1. Mg2ZrNi9 (space group R-3m): r2SCAN E_above_hull 10 meV per atom, atomization energy per atom 4.47 eV per atom, electronic DOS g(E_F) 0.75 per eV per atom, bare linear specific-heat coefficient γ_b 21.2 mJ/(mol K²), density ρ 7.33 g/cm³
2. monoclinic Cu2 Fe1 Pd2 (space group C2/m, #12): r2SCAN E_above_hull 53 meV per atom, atomization energy per atom 4.22 eV per atom, electronic DOS g(E_F) 0.42 per eV per atom, bare linear specific-heat coefficient γ_b 5.00 mJ/(mol K²), density ρ 10.01 g/cm³
3. monoclinic vanadium sesquioxide (V2O3) (space group C2/m, #12), (100)-oriented surface, slab thickness = 5.0 Å: PBEsol+DMFT electronic specific heat coefficient 33.280 mJ/(mol K²)
4. orthorhombic Ca1 Pt1 Y1 Zn1 (space group Amm2, #38): r2SCAN E_above_hull 43 meV per atom, atomization energy per atom 4.12 eV per atom, electronic DOS g(E_F) 0.60 per eV per atom, bare linear specific-heat coefficient γ_b 5.68 mJ/(mol K²), density ρ 6.93 g/cm³, E_form (SOC) -0.764 eV per atom
5. trigonal As2 Mg2 Y1 (space group P-3m1, #164): r2SCAN E_above_hull 94 meV per atom, atomization energy per atom 3.69 eV per atom, electronic DOS g(E_F) 0.29 per eV per atom, bare linear specific-heat coefficient γ_b 3.45 mJ/(mol K²), density ρ 4.29 g/cm³
6. tetragonal Ca2 Cu3 Pd1 Sn4 (space group P-4m2, #115): r2SCAN E_above_hull 47 meV per atom, atomization energy per atom 3.70 eV per atom, electronic DOS g(E_F) 0.42 per eV per atom, bare linear specific-heat coefficient γ_b 10.0 mJ/(mol K²), density ρ 6.61 g/cm³, E_form (SOC) -0.395 eV per atom
7. cubic Ca6 Mg2 O1 (space group Fm-3m, #225): PBEsol frequency of the lowest Γ-point optical mode (negative values denote imaginary frequencies) 41.68 1/cm, average linear CTE at 300 K 20.79 ppm/K, mean Gruneisen parameter ⟨γ⟩ (300 K) 1.329, isobaric heat capacity at 300 K 225.18 J/(mol K), S at 298.15 K 322.11 J/(mol K)
8. monoclinic Au9 Ti1 (space group C2/m, #12): r2SCAN E_above_hull 19 meV per atom, atomization energy per atom 3.68 eV per atom, electronic DOS g(E_F) 0.42 per eV per atom, bare linear specific-heat coefficient γ_b 9.9 mJ/(mol K²), density ρ 17.47 g/cm³, E_form (SOC) -0.145 eV per atom
9. Ca3MoO6 (space group P21/c): r2SCAN, harmonic r2SCAN first phonon gap ω_top/ω_bottom (no gap = 1) 1.06, DFT-r2SCAN zero point energy 62.2 meV per atom, r2SCAN vibrational entropy at 298 K 203 J/(mol K)
10. Mg2CuAgBi2 (space group Pm): r2SCAN E_above_hull 40 meV per atom, atomization energy per atom 2.60 eV per atom, electronic DOS g(E_F) 0.15 per eV per atom, bare linear specific-heat coefficient γ_b 2.16 mJ/(mol K²), density ρ 7.63 g/cm³, E_form (SOC) -0.115 eV per atom
11. monoclinic Ag4 Au1 Sb1 (space group Pm, #6): r2SCAN E_above_hull 89 meV per atom, atomization energy per atom 2.86 eV per atom, electronic DOS g(E_F) 0.26 per eV per atom, bare linear specific-heat coefficient γ_b 3.72 mJ/(mol K²), density ρ 10.94 g/cm³, E_form (SOC) 0.052 eV per atom
12. Hf5Mn4Fe (space group P4/mmm): r2SCAN E_above_hull 125 meV per atom, atomization energy per atom 4.97 eV per atom, electronic DOS g(E_F) 0.86 per eV per atom, bare linear specific-heat coefficient γ_b 20.3 mJ/(mol K²), density ρ 11.5 g/cm³, E_form (SOC) -0.039 eV per atom
13. BaLa2Ru (space group R3m): r2SCAN E_above_hull 66 meV per atom, atomization energy per atom 4.22 eV per atom, electronic DOS g(E_F) 0.44 per eV per atom, bare linear specific-heat coefficient γ_b 4.12 mJ/(mol K²), density ρ 5.47 g/cm³
14. monoclinic Cu1 I1 S1 (space group C2/m, #12): r2SCAN+rVV10 E_above_hull 63 meV per atom, atomization energy per atom 3.02 eV per atom, electronic DOS g(E_F) 0.45 per eV per atom, bare linear specific-heat coefficient γ_b 3.18 mJ/(mol K²), density ρ 4.86 g/cm³, E_form (SOC) -0.128 eV per atom
15. hexagonal Al2 Ru1 Si1 (space group P63/mmc, #194): PET-MAD, harmonic, at constant volume, on a structure that the potential relaxed and DFT didn't harmonic heat capacity at 298 K by a learned potential 86.8 J/(mol K)
16. RhIr4Al5 (space group P4/mmm): r2SCAN E_above_hull 0.0 meV per atom, atomization energy per atom 6.26 eV per atom, electronic DOS g(E_F) 0.19 per eV per atom, bare linear specific-heat coefficient γ_b 4.4 mJ/(mol K²), density ρ 12.51 g/cm³, E_form (SOC) -1.042 eV per atom
17. B2S2O9 (space group C2): r2SCAN+rVV10 S_vib(50 K) 8 J/(mol K), S_vib(100 K) 31 J/(mol K), S_vib(200 K) 90 J/(mol K), S_vib(298 K) 148 J/(mol K), S_vib(600 K) 300 J/(mol K), S_vib(1000 K) 443 J/(mol K)
18. hexagonal Ca5 O12 P3 (space group P63/m, #176): r2SCAN E_above_hull 39 meV per atom, atomization energy per atom 5.81 eV per atom, electronic DOS g(E_F) 0.05 per eV per atom, bare linear specific-heat coefficient γ_b 2.4 mJ/(mol K²), density ρ 3.04 g/cm³
19. rhombohedral La1 Rb1 S2 (space group R-3m, #166): r2SCAN+rVV10 S_vib(50 K) 20.0 J/(mol K), S_vib(100 K) 56.4 J/(mol K), S_vib(200 K) 112.4 J/(mol K), S_vib(298 K) 149.6 J/(mol K), S_vib(600 K) 217.6 J/(mol K), S_vib(1000 K) 268.0 J/(mol K)
20. Pt3Ni (space group I4/mmm), (100) surface, 3.8 Å film: PBEsol+DMFT electronic specific heat coefficient 29.416 mJ/(mol K²)
21. hexagonal Au2 Ba1 Zn3 (space group P6/mmm, #191): r2SCAN E_above_hull 86 meV per atom, atomization energy per atom 2.62 eV per atom, electronic DOS g(E_F) 0.45 per eV per atom, bare linear specific-heat coefficient γ_b 6.42 mJ/(mol K²), density ρ 9.65 g/cm³, E_form (SOC) -0.411 eV per atom
22. CsAlSiO4 (space group Pna21): r2SCAN constant-volume heat capacity at 50 K 32.9 J/(mol K), constant-volume heat capacity at 100 K 59.5 J/(mol K), constant-volume heat capacity at 200 K 95.9 J/(mol K), constant-volume heat capacity at 298 K 119.0 J/(mol K), constant-volume heat capacity at 600 K 153.3 J/(mol K), constant-volume heat capacity at 1000 K 165.9 J/(mol K)
23. monoclinic N1 Sn1 Sr2 Zn1 (space group P21/m, #11): r2SCAN+rVV10 E_above_hull 30 meV per atom, atomization energy per atom 3.47 eV per atom, electronic DOS g(E_F) 0.41 per eV per atom, bare linear specific-heat coefficient γ_b 4.90 mJ/(mol K²), density ρ 4.94 g/cm³, E_form (SOC) -0.709 eV per atom
24. an amorphous solid of 80.0% TeO2, 10.0% Li2O, 10.0% Nb2O5 by moles: r2SCAN+rVV10 (remark: a learned potential made the glass) S_vib at T = 300 K 2.74 k_B per atom, ZPVE 64.3 meV per atom
25. orthorhombic Ga1 Ni1 V2 (space group Immm, #71): r2SCAN E_above_hull 1 meV per atom, atomization energy per atom 4.51 eV per atom, electronic DOS g(E_F) 0.67 per eV per atom, bare linear specific-heat coefficient γ_b 6.32 mJ/(mol K²), density ρ 7.46 g/cm³
26. ZrTiGe2Te2 (space group P4mm): PBEsol+DMFT electronic specific heat coefficient 2.862 mJ/(mol K²)
27. monoclinic Ba3 Ir2 La1 O9 (space group C2/c, #15): r2SCAN E_above_hull 0.0 meV per atom, atomization energy per atom 5.63 eV per atom, electronic DOS g(E_F) 0.29 per eV per atom, bare linear specific-heat coefficient γ_b 10.3 mJ/(mol K²), density ρ 7.76 g/cm³, E_form (SOC) -2.319 eV per atom
28. monoclinic In1 N1 Sn1 Sr2 (space group P21/m, #11): r2SCAN+rVV10 E_above_hull 59 meV per atom, atomization energy per atom 3.64 eV per atom, electronic DOS g(E_F) 0.04 per eV per atom, bare linear specific-heat coefficient γ_b 0.50 mJ/(mol K²), density ρ 5.18 g/cm³, E_form (SOC) -0.686 eV per atom
29. tetragonal Cu1 La1 Sb2 (space group P4/nmm, #129): r2SCAN+rVV10 E_above_hull 0.0 meV per atom, atomization energy per atom 4.33 eV per atom, electronic DOS g(E_F) 0.36 per eV per atom, bare linear specific-heat coefficient γ_b 3.40 mJ/(mol K²), density ρ 7.49 g/cm³, E_form (SOC) -0.846 eV per atom; vs experiment: Sommerfeld coefficient 4.64 mJ/(mol K²) (by relaxation calorimetry, on a single crystal)
30. AgBiO(AsO4) (space group C2/c): r2SCAN E_above_hull 90 meV per atom, atomization energy per atom 3.80 eV per atom, electronic DOS g(E_F) 0.16 per eV per atom, bare linear specific-heat coefficient γ_b 3.04 mJ/(mol K²), density ρ 6.55 g/cm³, E_form (SOC) -0.956 eV per atom
31. Zr2InC MAX phase: r2SCAN S_vib(50 K) 10.0 J/(mol K), S_vib(100 K) 34.4 J/(mol K), S_vib(200 K) 77.6 J/(mol K), S_vib(298 K) 109.6 J/(mol K), S_vib(600 K) 173.2 J/(mol K), S_vib(1000 K) 222.8 J/(mol K)
32. Au1 Ti1, film, in (100) orientation,, slab thickness of about 14 Å: PBEsol+DMFT electronic specific heat coefficient 12.080 mJ/(mol K²)